Within PBE, CsCdBr3 (space group P63/mmc) (+2% uniaxial strain along [11-20], other dimensions held) is found to have a lowest ω_opt(Γ) (< 0 if imaginary) of 11.72 1/cm, an average high-frequency dielectric constant of 3.213 and a n_avg (long-wavelength limit, mean over directions) of 1.793. In experiments on unstrained CsCdBr3 (P63/mmc), the refractive index is 1.76 (at 1000 nm, quoted in a review table).
Within PBEsol, In₂PAs (space group R3̄m) is found to have a lowest ω_opt(Γ) (< 0 if imaginary) of 97.48 1/cm, a phonon contribution to the basal-plane electrical resistivity at room temperature of 28.53 uOhm cm, a 300 K lattice-scattering resistivity along c of 27.32 uOhm cm, a dimensionless electron–phonon coupling λel-ph of 0.932 and a mean free path of electrons at room temperature of 3.886 nm.
Within PBEsol, AlScIn₂N₄ (space group R3̄m) is found to have a lowest ω_opt(Γ) (< 0 if imaginary) of 93.61 1/cm, an average high-frequency dielectric constant of 8.420, a mean linear thermal expansivity at room temperature of 9.838 ppm/°C, a CTE perpendicular to c at room temperature of 10.16 ppm/°C, an αc at room temperature of 9.185 ppm/°C and a thermodynamic Grüneisen parameter γth at room temperature of 2.038.
Within PBEsol, MgZn2O3 (space group I-4m2) (+1% biaxial strain in the (100) plane) is found to have a lowest ω_opt(Γ) (< 0 if imaginary) of 114.5 1/cm, a Tr(κL)/3 at room temperature of 30.32 W/(m·K), a lattice contribution to the thermal conductivity normal to the c axis at room temperature of 33.40 W/(m·K) and an isotropic average of the lattice thermal conductivity tensor at room temperature in the absence of isotopic disorder of 32.50 W/(m·K).
Within PBEsol, ZrMoC₂ (space group P4/mmm) is found to have a lowest ω_opt(Γ) (< 0 if imaginary) of 175.4 1/cm.
rock-salt BaS (space group Fm-3m) (+2.4% biaxial strain in the (001) plane) was studied in PBE, where its lowest ω_opt(Γ) (< 0 if imaginary) equals 106.7 1/cm.
2H-NbS₂ (pressurized to 6 GPa) was studied in GFN1-xTB (tight binding), where its lowest ω_opt(Γ) (< 0 if imaginary) equals -44.51 1/cm.
Within PBEsol, CdZnS₂ (space group P4̄m2) is found to have a lowest ω_opt(Γ) (< 0 if imaginary) of 61.84 1/cm, a Tr(κL)/3 at room temperature of 14.38 W/(m·K), a lattice contribution to the thermal conductivity normal to the c axis at room temperature of 14.71 W/(m·K), a lattice thermal conductivity κL along c at room temperature of 13.71 W/(m·K) and an isotropic average of the lattice thermal conductivity tensor at room temperature in the absence of isotopic disorder of 15.37 W/(m·K).
TiTaNb₂ (space group P4mm) was studied in PBEsol, where its lowest ω_opt(Γ) (< 0 if imaginary) equals 92.71 1/cm.
LaRuC (space group P4/nmm) was studied in PBEsol, where its lowest ω_opt(Γ) (< 0 if imaginary) equals 57.26 1/cm, its phonon contribution to the basal-plane electrical resistivity at room temperature equals 71.57 uOhm cm, its 300 K lattice-scattering resistivity along c equals 68.51 uOhm cm, its dimensionless electron–phonon coupling λel-ph equals 0.770 and its mean free path of electrons at room temperature equals 2.010 nm.
GaB2As2Sb (space group I-4m2) was studied in PET-OMat-S (machine-learned potential), where its lowest ω_opt(Γ) (< 0 if imaginary) equals 92.54 1/cm, its Tr(κL)/3 at room temperature equals 48.14 W/(m·K), its lattice contribution to the thermal conductivity normal to the c axis at room temperature equals 55.78 W/(m·K), its lattice thermal conductivity κL along c at room temperature equals 32.85 W/(m·K) and its isotropic average of the lattice thermal conductivity tensor at room temperature in the absence of isotopic disorder equals 50.60 W/(m·K).
rock-salt HfN (space group Fm3̄m) (+1% strain applied along the [001] axis) was studied in SevenNet-l3i5 (machine-learned potential), where its lowest ω_opt(Γ) (< 0 if imaginary) equals 410.5 1/cm.
ZrNbCN (space group P3m1) was studied in PET-MAD-S 1.6 (machine-learned potential), where its lowest ω_opt(Γ) (< 0 if imaginary) equals 174.1 1/cm.
Within WC, rock-salt ScN (space group Fm3̄m) (+2.25% biaxial strain parallel to (001)) is found to have a lowest ω_opt(Γ) (< 0 if imaginary) of 221.0 1/cm.
Within PBEsol, alpha-Ti (space group P63/mmc) (at 12 GPa) is found to have a lowest ω_opt(Γ) (< 0 if imaginary) of 118.0 1/cm, a phonon contribution to the basal-plane electrical resistivity at room temperature of 46.23 uOhm cm, a 300 K lattice-scattering resistivity along c of 41.93 uOhm cm, a dimensionless electron–phonon coupling λel-ph of 0.660 and a mean free path of electrons at room temperature of 2.741 nm. In experiments on Ti (P63/mmc) at ambient pressure, the resistivity is 45.35 μΩ cm (single crystal, in the basal plane, 273 K) and the electron–phonon coupling constant is 0.38 (by McMillan's formula, from Tc and Debye temperature, mu* = 0.13). In experiments on Ti (hexagonal, P63/mmc) at ambient pressure, the resistivity is 48 μΩ cm (single crystal, along c, 298 K).
CaCN2 (space group R-3m) (+1.5% biaxial strain in the (0001) plane, other dimensions held) was studied in WC, where its lowest ω_opt(Γ) (< 0 if imaginary) equals 245.1 1/cm.
perovskite KMgF3 (space group Pm-3m) was studied in SCAN, where its lowest ω_opt(Γ) (< 0 if imaginary) equals 169.8 1/cm.
VZrTiN3 (space group I4mm) was studied in PBEsol, where its lowest ω_opt(Γ) (< 0 if imaginary) equals 164.9 1/cm.
Within PBEsol, gahnite (ZnAl₂O₄) (+1.6% strain applied along the [001] axis) is found to have a lowest ω_opt(Γ) (< 0 if imaginary) of 185.0 1/cm, a Tr(κL)/3 at room temperature of 26.70 W/(m·K), a lattice contribution to the thermal conductivity normal to the c axis at room temperature of 26.93 W/(m·K), a lattice thermal conductivity κL along c at room temperature of 26.22 W/(m·K) and an isotropic average of the lattice thermal conductivity tensor at room temperature in the absence of isotopic disorder of 27.40 W/(m·K). As measured, unstrained ZnAl2O4 (Fd-3m) has a thermal conductivity of 27.3 W/(m K) (ceramic, 97.0% dense, xenon flash).
Within PBEsol, rhombohedral Al₄C₃ (+1% biaxial (0001) strain at constant perpendicular cell length) is found to have a lowest ω_opt(Γ) (< 0 if imaginary) of 168.5 1/cm, an average high-frequency dielectric constant of 8.203 and a n_avg (long-wavelength limit, mean over directions) of 2.864. Measurements on unstrained Al4C3 (hexagonal, R-3m) find a refractive index of 2.7 (at 589 nm).
fluorite CdF2 (space group Fm-3m) was studied in LDA, where its lowest ω_opt(Γ) (< 0 if imaginary) equals 245.1 1/cm.
Within PBEsol, chalcopyrite NaPN₂ (+4.5% biaxial strain parallel to (001)) is found to have a lowest ω_opt(Γ) (< 0 if imaginary) of 145.3 1/cm, a Tr(κL)/3 at room temperature of 12.77 W/(m·K), a lattice contribution to the thermal conductivity normal to the c axis at room temperature of 14.16 W/(m·K), a lattice thermal conductivity κL along c at room temperature of 9.974 W/(m·K) and an isotropic average of the lattice thermal conductivity tensor at room temperature in the absence of isotopic disorder of 12.77 W/(m·K).
Within LDA, PtCuAl₂ (space group P6̄m2) is found to have a lowest ω_opt(Γ) (< 0 if imaginary) of 84.26 1/cm.
wurtzite SnC (space group P63mc) was studied in r2SCAN, where its lowest ω_opt(Γ) (< 0 if imaginary) equals 101.8 1/cm.